DFT results

## Ru4Ta3Mg (I4/mmm)
DFT-r2SCAN results
rigidity modulus: 113 GPa
elastic modulus: 293 GPa
transverse contraction ratio: 0.30
mass density: 13.1 g/cm3
bulk modulus (K): 242 GPa
elastic anisotropy index Aᵁ: 0.00

## WRuB4 (P-6m2)
DFT-r2SCAN results
rigidity modulus: 223 GPa
elastic modulus: 541 GPa
transverse contraction ratio: 0.21
mass density: 9.89 g/cm3
bulk modulus (K): 309 GPa
elastic anisotropy index Aᵁ: 0.48

## Ga3Mn5 (Cmmm)
DFT-r2SCAN results
rigidity modulus: 54.8 GPa
elastic modulus: 133 GPa
transverse contraction ratio: 0.21
mass density: 7.10 g/cm3
bulk modulus (K): 77.3 GPa
elastic anisotropy index Aᵁ: 1.9

## C3H10Br3NSn (P21)
r²SCAN+rVV10 results
rigidity modulus: 5.2 GPa
elastic modulus: 13.5 GPa
transverse contraction ratio: 0.29
mass density: 2.87 g/cm3
bulk modulus (K): 10.9 GPa
elastic anisotropy index Aᵁ: 0.80

## SiO2 (I-42d)
DFT-r2SCAN results
rigidity modulus: 32.0 GPa
elastic modulus: 67.8 GPa
transverse contraction ratio: 0.06
mass density: 2.23 g/cm3
bulk modulus (K): 23.2 GPa
elastic anisotropy index Aᵁ: 1.2
expt.: SiO2 (P3121): shear modulus = 44.3 GPa (295 K, Voigt-Reuss-Hill average of measured elastic constants); SiO2 (amorphous): Poisson's ratio = 0.17, bulk modulus = 38 GPa (293 K); SiO2 (amorphous, fused quartz): Young's modulus = 73 GPa; SiO2 (phase not stated): density = 2.65 g/cm³ (crystalline)

## Ga2PtSc8 (C2/m)
DFT-r2SCAN results
rigidity modulus: 33.8 GPa
elastic modulus: 87.8 GPa
transverse contraction ratio: 0.30
mass density: 4.86 g/cm3
bulk modulus (K): 71.6 GPa
elastic anisotropy index Aᵁ: 1.1

## Al3FeSi2 (I4cm)
DFT-r2SCAN results
rigidity modulus: 84.4 GPa
elastic modulus: 207 GPa
transverse contraction ratio: 0.23
mass density: 3.74 g/cm3
bulk modulus (K): 127 GPa
elastic anisotropy index Aᵁ: 0.07

## Ca6InO8 (Fm-3m)
DFT-r2SCAN results
rigidity modulus: 62.0 GPa
elastic modulus: 155 GPa
transverse contraction ratio: 0.25
mass density: 3.70 g/cm3
bulk modulus (K): 105 GPa
elastic anisotropy index Aᵁ: 0.01